Crystal	Space group	Case	expt.	Theory	Remark	Result
ScNb2B4	Immm	-	-	vdW-DF3-opt2	-	calculated electronic band gap 0.00 eV
BaW6O18	P6mm	-	-	r2SCAN+U	-	ω_p 3.49 eV; rms band velocity at the Fermi level 7.89 ×10⁵ m/s; ρ_0 × λ 32.2 ×10⁻¹⁶ Ω m²; plasma frequency along the direction where it is lowest 2.72 eV; largest intraband plasma frequency 4.66 eV; ρ × λ (best axis) 18.4 ×10⁻¹⁶ Ω m²
LaTaSi3	P63/mmc	-	-	DFT (r2SCAN)	+2.03 eV on another face	r²SCAN adsorption energy difference ΔE_H* − ΔE_S* 1.41 eV
gunningite (ZnSO4·H2O)	-	-	-	DFT (r2SCAN)	-	average QTAIM atomic volume of Zn 8.7 Å³; average QTAIM atomic volume of H 1.6 Å³; average QTAIM atomic volume of S 3.4 Å³; average QTAIM atomic volume of O 14.7 Å³
Ca2Fe2Ge2N	C2/m	(0 1 0) surface, 9.8 Å film	-	DFT (r2SCAN)	-	average nearest-neighbor distance 2.118 angstrom; slab thickness between the outermost nuclei 8.020 angstrom; minimum interatomic distance 1.678 angstrom
Cs2PSe5	P-1	-	-	r2SCAN with spin–orbit coupling	-	Seebeck coefficient S of the undoped material in its most conductive direction at 900 K -920 μV/K; Seebeck coefficient S of the undoped material at 900 K along the principal axis of lowest conductivity 295 μV/K
Sr6Au2S	Pnnm	-	-	DFT (r2SCAN)	-	Sr–S nearest-neighbor distance 3.01 angstrom; Sr–Au nearest-neighbor distance 3.11 angstrom
NbRu	P4/nmm	-	NbRu (P4/mmm): volume = 15.21 Å³/atom (diffraction)	DFT (PBEsol)	-	average volume per atom 15.7 Å3/atom
non-crystalline TiTaB (atomic ratio Ti:Ta:B = 45:23:32)	-	-	-	DFT (r2SCAN)	a learned potential made the glass	phonon heat capacity C_v(500 K) in the harmonic approximation 0.347 J g⁻¹ K⁻¹; phonon heat capacity C_v(600 K) in the harmonic approximation 0.355 J g⁻¹ K⁻¹
Sc3Hf2Co2Pd4In2Sb3	I-4m2	double counting: fixed, bands: pbesol, kelvin: 600	-	PBEsol+DMFT at 600 K with a fixed double counting, paramagnetic	-	calculated paramagnetic-phase band gap from dynamical mean-field theory 0.0 eV; m*/m_DFT from DMFT 1.87; DMFT Sommerfeld coefficient C_el/T per formula unit 54.7 mJ/(mol K²); largest PM-state long-lived site magnetic moment along one axis calculated with DMFT 0.80 μ_B; maximum DMFT instantaneous local moment √⟨m_z²⟩ 1.55 μ_B
InAs(110) covered by Al	-	-	-	DFT (r2SCAN)	-	interfacial energy γ 0.651 J m⁻²
strontium lutetium oxide	Cmcm	-	-	DFT (r2SCAN)	-	centre of the most intense infrared absorption band 246 1/cm; maximum IR mode intensity 1760 km/mol; total infrared absorption intensity 5294 km/mol; highest infrared-active longitudinal optical mode frequency 626 1/cm
C26H18Mn4N20O10	P-1	-	-	r2SCAN+rVV10	-	n(Mn 3d) per atom summed over filled states 5.1; band center ε_3d − E_F of occupied Mn states -2.37 eV; n(C 2p) per atom summed over filled states 2.4; band center ε_2p − E_F of occupied C states -6.44 eV; n(O 2p) per atom summed over filled states 4.8; band center ε_2p − E_F of occupied O states -5.16 eV
La6PdGa2	P-62m	-	-	DFT (r2SCAN)	-	calculated electronic band gap 0.00 eV
Ag8InAl2	P-1	-	-	DFT (r2SCAN)	-	D(E_F) 0.25 per eV per atom
AgBC4P2N2	Cmm2	-	-	DFT (PBEsol)	-	calculated electronic band gap 3.16 eV
Ca2HfO4	Pbca	-	-	an estimate of Ce³⁺'s light (PBEsol ΔSCF and a learned potential's force constants, scaled to measurement)	-	predicted energy of the 5d–4f luminescence of Ce³⁺ 2.89 eV
Ta4C2SbAs	P-6m2	(11-20) surface, 6.6 Å film	-	r2SCAN+SOC	doubtful: it includes the strain energy of another functional's geometry	surface energy γ 2.11 J m⁻²
Pd2In	Pnma	at 300 K	-	DFT (r2SCAN)	metallic, and in good metals electrons carry most of the heat; the lattice part leaves out scattering by electrons, so may be too high	electronic contribution to the thermal conductivity at room temperature (Wiedemann–Franz law) 68 W/m·K; a-axis lattice thermal conductivity of a single 100 nm grain 1.6 W/m·K; lattice thermal conductivity κ_L of an individual 100 nm crystallite along the b axis 1.6 W/m·K; lattice thermal conductivity along the c axis within a single 100 nm grain 2.0 W/m·K
HfSi5C4Ge2	P3m1	-	-	DFT (r2SCAN)	-	average volume per atom 14.1 Å3/atom
Sr2Cu9Al	Cmmm	-	-	DFT (r2SCAN)	-	Sr 4d partial density of states at the Fermi level per eV per Sr atom 0.70; Cu 3d partial density of states at the Fermi level per eV per Cu atom 0.12; Al 3p partial density of states at the Fermi level per eV per Al atom 0.72
ScHf3C2Se2	P3m1	-	-	DFT (r2SCAN)	-	Hf–C nearest-neighbor distance 2.29 angstrom; Sc–C nearest-neighbor distance 2.35 angstrom; Hf–Se nearest-neighbor distance 2.74 angstrom
Na3ErCl6	P21/c	-	-	r2SCAN+rVV10	-	wavenumber shift per unit pressure of the highest-lying mode 7.2 cm-1/GPa; Gruneisen parameter of the highest phonon mode 0.64; lowest mode gamma of vibrations at 50 cm-1 or higher 0.0; modulus of volume elasticity 25 GPa
Ag2MnP2S6	C2/c	-	-	r2SCAN+rVV10	-	rms vibrational amplitude of silver along a single axis at T = 0 K 0.057 angstrom; rms vibrational amplitude of manganese along a single axis at T = 0 K 0.052 angstrom; rms vibrational amplitude of phosphorus along a single axis at T = 0 K 0.047 angstrom; rms vibrational amplitude of sulfur along a single axis at T = 0 K 0.054 angstrom